First-principles data

Calculations on orthorhombic NbSbO$_4$ in Pnna, no. 52 with HSE yield a calculated band-gap energy of 3.6 eV. Experiment gives NbSbO4 (Pna21) a band gap of 3.1 eV (powder, diffuse reflectance).

With PBEsol + SOC, we obtain for tetragonal ThNiSi in I4$_1$md, no. 109 a plasma frequency along the a axis of 3.0 eV and a c-axis plasma frequency of 2.6 eV.

Calculations on tetragonal RbReO$_4$ (rubidium perrhenate) in I4$_1$/a, no. 88 with r²SCAN yield an electron DOS mass m$_{de}$ of 3.1 mₑ, an effective density of states in the conduction band at 300 K of 1.4e+20 cm⁻³, an energy separation to the next conduction band of 0.05 eV, a m$_h$* of 10 mₑ, a hole DOS effective mass of 18 mₑ and a N$_V$ (300 K) of 1.9e+21 cm⁻³.

Calculations on Sc vacancy in cubic Sc2O3 in Ia-3 with r²SCAN yield a metastable (0/-1) acceptor level above the valence band of 1.21 eV, a metastable (-1/-2) double acceptor level above the valence band of 0.92 eV and a metastable (-2/-3) triple acceptor level above the valence band of 0.76 eV.

Calculations on monoclinic Lu$_{16}$Zr$_{15}$PO$_{55}$N in Pm, no. 6 with r²SCAN yield a formation enthalpy of -3.6 eV atom⁻¹.

With r²SCAN, we obtain for Sn substituting for Sb in Ti4AuSbN2 in P-6m2 (1 in 4) a near-Fermi-level density of states (DOS, window half-width ≈ 0.4 eV) of 0.670 states/eV per atom.

Calculations on CsFeMo2O8 in P-3 with r²SCAN+U yield a formation enthalpy of -2.0 eV atom⁻¹.

Calculations on trigonal ZnMnSnF$_6$ in P-31c, no. 163 with r²SCAN+U yield an average electron effective mass of 0.61 mₑ.